Calculated properties

Formula & Space group & System & expt. & Theory & Remark & Average volume per atom [Å³/atom] \\
\hline
cubic GeSiO₄ & F-43m & - & - & DFT-PBEsol & - & 18.9 \\
cubic CuCr₄AlSe₈ (copper chromium aluminum selenide) & F-43m & -1% uniaxial strain along [110] & - & DFT-PBEsol & - & 19.8 \\
rhombohedral YAl₃O₆ (yttrium aluminum oxide) & R3 & +2.25% uniaxial strain along [0001] & - & HISS & - & 9.6 \\
PtSi2 & Cmce & - & - & r2SCAN+SOC & - & 15.4 \\
joséite-B (Bi₄Te₂S) & - & - & - & GFN1-xTB (tight binding) & doubtful: it relaxed to a cell whose proportions differ from the given one's by over 8% & 28.9 \\
cubic Mg-Hf-Co compound MgHfCo₂ & Fm-3m & - & - & LAK & - & 14.6 \\
tetragonal Mg₂AuGaSe₄ (magnesium gold gallium selenide) & I-42m & - & - & DFT-HSE06 & - & 25.5 \\
Cs2Mo7O22 & C2/c & - & volume 15.30 Å³/atom (diffraction) & DFT-r2SCAN & - & 15.8 \\
CaPdF4 & I4/mcm & - & - & DFT-r2SCAN & - & 13.4 \\
orthorhombic K₂Cu₂Te₅ (potassium copper telluride) & Cmcm & - & - & r2SCAN+rVV10 & - & 29.0 \\
tetragonal Mg-Ag-Ga compound Mg₅AgGa₄ & P4/mmm & - & - & DFT-r2SCAN & - & 18.5 \\
Hf6PbAs2 & P3 & - & - & MACE-MPA-0 (machine-learned potential) & - & 20.3 \\
monoclinic C₃H₅N₅ & P2₁/c & - & volume 9.01 Å³/atom (298 K, diffraction) & r2SCAN+rVV10 & - & 8.6 \\
tetragonal Ti₅SiSb₂ & I4/mcm & - & - & DFT-r2SCAN & - & 17.3 \\
rhombohedral K-Au-Bi compound K₅AuBi₂ & R-3m & - & - & DFT-HSE06 & - & 39.2 \\
orthorhombic MnFeP₂ (manganese iron phosphide) & Pmn2₁ & - & - & DFT-r2SCAN & - & 12.1 \\